| crystal | symmetry | case | method | remark | result | measured |
|---|---|---|---|---|---|---|
| BaTeS3 | Pnma | Dy on Te's site, in the growth that favours it most | r2SCAN+rVV10 with HSE06 band edges | further charges may be stable | defect formation energy of the +3 charge state for EF at the valence band edge 0.46 eV; defect formation energy of the +1 charge state for EF at the valence band edge 0.93 eV; defect formation energy of the -1 charge state for EF at the valence band edge 2.88 eV | - |
| monoclinic PtTi2 | #12 | - | r²SCAN | - | mean atomic volume 16 A^3/atom | - |
| monoclinic BeCsP | #12 | - | r2SCAN+rVV10 shifted to the HSE06 gap | - | n∞ 2.36; electronic contribution to the dielectric constant 5.58; 589 nm refractive index 2.59; Δn (long-wavelength limit) 0.373; birefringence at 589 nm 0.574; photon energy at which the direct absorption coefficient reaches 1 μm⁻¹ 2.80 eV | - |
| Cs2MgH4 | I4/mmm | - | PET-OMat-S+D3(BJ) (machine-learned potential) | - | mean atomic volume 19 A^3/atom | Cs2MgH4 (Pnma): volume = 23.59 Å³/atom (diffraction) |
| cubic CrGaV6 | #200 | In_Ga center, 1 out of 4 | r²SCAN | - | energy of substitution 1.6 eV | - |
| ilmenite-type CaO3Sn | - | - | r²SCAN | - | average on-site harmonic force constant for calcium 144 N/m; average on-site harmonic force constant for tin 416 N/m; average on-site harmonic force constant for oxygen 195 N/m | - |
| monoclinic Li2PbS2Se2Si | #5 | - | r²SCAN | - | S 3p electron count per atom (filled states) 4.9; occupied S 3p band centre relative to the VBM -2.41 eV | - |
| tetragonal MnRuSi2 | #123 | - | r²SCAN | - | theoretical energy band gap 0.0 eV | - |